DFT results

* scheelite-type BaMoO4 (I41/a, tetragonal): optB88-vdW formation energy -2.82 eV atom⁻¹; vs measured: formation enthalpy = -1548 kJ/mol (scheelite, tetragonal, powder, 298.15 K, solution calorimetry)
* Ge2NiPtSi2 (R-3m, rhombohedral): HSE06 formation energy -0.30 eV atom⁻¹
* MgO3Si (R3c, rhombohedral): HSE06 (remark: doubtful: it includes the strain energy of another functional's geometry) formation energy -2.76 eV atom⁻¹; vs measured: MgO3Si (enstatite, Pbca): formation enthalpy = -1545.6 kJ/mol (298 K, assessed for consistency with phase equilibria)
* CeCr4Se8 (R-3m, rhombohedral): r2SCAN formation energy -1.04 eV atom⁻¹
* CdInN4PZn (Pc, monoclinic): AM05 (remark: doubtful: it includes the strain energy of another functional's geometry) formation energy -0.19 eV atom⁻¹
* GeSe4Sr2 (P21/m, monoclinic): r²SCAN+D3(BJ) (remark: doubtful: it includes the strain energy of another functional's geometry) formation energy -1.51 eV atom⁻¹
* SnGe4S4Te (R3m): PBEsol formation energy -0.25 eV atom⁻¹
* CdLi4Pt2Zn (P-4m2, tetragonal): r2SCAN formation energy -0.53 eV atom⁻¹
* AsBiPd (P213, cubic): PBEsol formation energy -0.26 eV atom⁻¹
* Au2Sn (Pnma, orthorhombic): r2SCAN formation energy -0.07 eV atom⁻¹
* AgNi2Si (I4/mcm, tetragonal): optB86b-vdW formation energy -0.11 eV atom⁻¹
* monoclinic B2S3 (P21/c): r²SCAN0 formation energy -0.51 eV atom⁻¹; vs measured: formation enthalpy = -60.3 kcal/mol (298.15 K, crystalline)
* BaCu4F16K2 (P422, tetragonal): r2SCAN formation energy -2.23 eV atom⁻¹
* AgBaCuGeS4 (C2, monoclinic): r2SCAN formation energy -0.94 eV atom⁻¹
* Ni3B (Pnma): BEEF-vdW, with its ensemble's spread formation energy -0.23 eV atom⁻¹; vs measured: formation enthalpy = -88.9 kJ/mol (orthorhombic, 298 K)
* FeMnReTa4W (Pmm2, orthorhombic): PET-OMat-S (machine-learned potential) formation energy -0.22 eV atom⁻¹